Computed values

| Formula | Symmetry | Case | measured | Functional | Result |
|---|---|---|---|---|---|
| FeMo2O7 | P21/c | - | - | r²SCAN+U | energy of formation -1.84 eV per atom |
| tetragonal BaPbF4 | P4/mmm, #123 | - | - | HSE06 | calculated band gap 5.38 eV |
| tetragonal ordered Cs0.8K0.2Br | P4/mmm, #123 | - | - | r²SCAN+rVV10 | net moment 0.00 μB per atom |
| tetragonal Y2CuO4 | I4/mmm, #139 | P = 8 GPa | - | LDA | calculated band gap 0.00 eV |
| monoclinic SnO | P21/c, #14 | - | - | r²SCAN+rVV10 | net moment 0.00 μB per atom |
| villiaumite (NaF) | - | [110] axis strained by -3%, remaining dimensions unchanged | unstrained NaF (Fm-3m): band gap = 11.5 eV | PBEsol | calculated smallest direct gap 6.300 eV |
| tetragonal AcBiO2Te | I4mm, #107 | - | - | r²SCAN+rVV10 | volume 22.1 Å³ per atom |
| trigonal Co2RhAl3 | P-3m1, #164 | - | - | PET-OMAD-S (machine-learned potential) | shear modulus (Hill average) 98.53 GPa; Young's modulus (Hill average) 250.8 GPa; highest zone-centre vibration of the computed cell 366.9 cm⁻¹; energy of mixing from CoAl and RhAl in the Pm-3m structure 25.28 meV/atom; Poisson's ratio (Hill average) 0.273; longitudinal speed of sound in a polycrystal 6.712 km/s |
| trigonal In4SiP | P-3m1, #164 | - | - | r2SCAN | net moment 0.00 μB per atom |
| Li2GeWO6 | R3 | - | - | PBEsol | energy of formation -2.08 eV per atom |
| hexagonal Ni3Ga2Al | P6/mmm, #191 | - | - | r2SCAN | energy of formation -0.43 eV per atom |
| MgMoO4·H2O | P-1 | - | volume = 11.79 Å³/atom (diffraction) | r2SCAN | volume 11.8 Å³ per atom |
| TiV2O4 | Cmmm | - | - | r²SCAN linear response, Monte Carlo | Néel temperature by linear response 488 K |
| trigonal LaGeI | P-3m1, #164 | - | - | LDA | net moment 0.00 μB per atom |
| rhombohedral LuUO4 | R-3m, #166 | - | - | r²SCAN+rVV10 | volume 12.4 Å³ per atom |
| Al4P3As | Pm | - | - | GFN1-xTB (tight binding) | bulk modulus 69 GPa |
| InSe | - | atomically thin sheet, 2L, θ = 180°, Se-over-hollow registry | - | PET-OMat-S+D3(BJ) (machine-learned potential) | binding energy of the two layers 0.305 J/m² |
| rhombohedral Cs4CaMg3F12 | R-3m, #166 | - | - | r2SCAN | density 4.32 g/cm³; energy above competing phases -11 meV/atom; cohesive energy 4.60 eV/atom |
| orthorhombic Fe3VO6 | Pna21, #33 | - | - | r²SCAN+U | density 4.89 g/cm³; energy above competing phases 30 meV/atom |
| wurtzite ZnO | P63mc | -1.6% biaxial strain in the (0001) plane | unstrained ZnO (P63mc): volume = 11.90 Å³/atom (293 K, diffraction) | rigid-ion Morse (force field) | volume 11.5 Å³ per atom |
| GaSe, doped with 10^16.6 cm⁻³ Cd and 10^20.7 cm⁻³ Te, grown at 900 °C with anion share 1 | - | - | - | Our DFT code (r²SCAN) | log10 of the holes per cm³ 16.44; log10 of the compensating charge per cm³ 14; supersaturation -0.0845 eV |
| monoclinic YSnF7 | P21, #4 | - | - | r2SCAN | density 4.20 g/cm³; energy above competing phases 8 meV/atom; cohesive energy 5.01 eV/atom |
| hexagonal Ru2IrNi | P-6m2, #187 | - | - | PBEsol | density of states within about 0.2 eV of the Fermi level 1.042 states/eV per atom; mean Fermi velocity 4.017 10⁵ m/s; shear modulus (Hill average) 149.2 GPa; Young's modulus (Hill average) 387.8 GPa; elastic constant C11 568.1 GPa; elastic constant C12 212.4 GPa |
| triclinic K4Ge2SiTe6 | P1, #1 | - | - | PBEsol | energy of formation -0.58 eV per atom |
| In2SbAs | P-4m2 | - | - | PBE+D3(BJ) | volume 32.1 Å³ per atom |
| La4GeBr5 | C2/m | - | - | r²SCAN+rVV10 | volume 33.8 Å³ per atom |
| tetragonal ZrCoGe | P4/nmm, #129 | - | - | r2SCAN | energy of formation -0.66 eV per atom |
| rock-salt NbC | Fm-3m | - | shear modulus = 167 GPa (average shear modulus), Young's modulus = 580 GPa, C11 = 620 GPa (rock salt, single crystal), C12 = 200 GPa (rock salt, single crystal) | LDA | density of states within about 0.2 eV of the Fermi level 0.355 states/eV per atom; mean Fermi velocity 8.268 10⁵ m/s; shear modulus (Hill average) 229.2 GPa; Young's modulus (Hill average) 559.8 GPa; elastic constant C11 751.7 GPa; elastic constant C12 125.9 GPa |
| GaP:Be ([Be] = 10^15.4 cm⁻³, growth temperature 600 °C, anion share 0.7) | - | - | - | VASP (PBEsol) | log10 of the holes per cm³ 15.40; log10 of the solubility per cm³ 19.29; supersaturation -1.09 eV |
| Cd4HgTe5 | R3m | +1.6% biaxial strain in the (0001) plane | unstrained Cd4HgTe5 (alloy, F-43m): band gap = 1.05 eV (300 K, optical transmission) | revPBE | calculated band gap 0.20 eV |
| trigonal KCoIO6 | P312, #149 | - | - | r²SCAN+U | density 4.10 g/cm³; energy above competing phases 18 meV/atom |
| trigonal NiPdAl3 | P-3m1, #164 | - | - | r2SCAN | volume 14.7 Å³ per atom |